[r2SCAN+rVV10] K2NdSmS4 [P2/m] (remark: 4f levels left out): calculated least direct gap = 2.53 eV
[HSE06] LaInPo₂ [Amm2, #38]: calculated least direct gap = 0.39 eV, calculated band gap with spin-orbit coupling = 0.21 eV, calculated least direct gap with spin-orbit coupling = 0.25 eV
[HSE06] Li₄AsF [Cmc2₁, #36]: calculated least direct gap = 2.79 eV, calculated band gap with spin-orbit coupling = 2.59 eV
[HSE06] GaAsO4 [C2221]: calculated least direct gap = 5.50 eV, calculated band gap with spin-orbit coupling = 5.50 eV, density = 3.64 g/cm³, energy above competing phases = -83 meV/atom [experiment: GaAsO4 (hexagonal, P3121): density = 4.2 g/cm³]
[HSE06] La₂MgSnO₆ [P2₁/c, #14]: calculated least direct gap = 6.02 eV, calculated band gap with spin-orbit coupling = 5.78 eV, calculated least direct gap with spin-orbit coupling = 5.99 eV
[HSE06] CaHfSi₂O₇ [C2, #5]: calculated least direct gap = 6.95 eV, calculated band gap with spin-orbit coupling = 6.95 eV, calculated least direct gap with spin-orbit coupling = 6.95 eV
[r2SCAN+U+rVV10] Fe₂TcCl₈ [C2/m, #12]: calculated least direct gap = 1.21 eV
[HSE06] K7CaGd2B15O30 [R32]: calculated least direct gap = 6.02 eV
[HSE06] LiGa(NH₂)₄ [P2₁, #4]: calculated least direct gap = 4.60 eV, calculated band gap with spin-orbit coupling = 4.60 eV
[HSE06] K2Np2O7 [Imma]: calculated least direct gap = 3.50 eV
[HSE06] Hg₃W₄S₈ [R3m, #160]: calculated least direct gap = 2.33 eV, calculated band gap with spin-orbit coupling = 1.56 eV
[HSE06] CaBi2O4 [Fdd2]: calculated least direct gap = 2.28 eV, calculated band gap with spin-orbit coupling = 1.50 eV, calculated least direct gap with spin-orbit coupling = 1.80 eV
[HSE06] CdV₂O₂F₈ [P1̄, #2]: calculated least direct gap = 5.26 eV, calculated band gap with spin-orbit coupling = 5.26 eV
[r2SCAN+rVV10] C₂₂H₁₂F₈N₆NiO₂ [P1̄, #2]: calculated least direct gap = 1.61 eV
[HSE06] BiCuSCl₂ [Cmcm, #63]: calculated least direct gap = 1.63 eV, calculated band gap with spin-orbit coupling = 1.26 eV, calculated least direct gap with spin-orbit coupling = 1.26 eV [experiment: band gap = 1.44 eV (polycrystal, optical transmission)]
[HSE06] GdBiO2S [P3m1]: calculated least direct gap = 3.76 eV, calculated band gap with spin-orbit coupling = 2.63 eV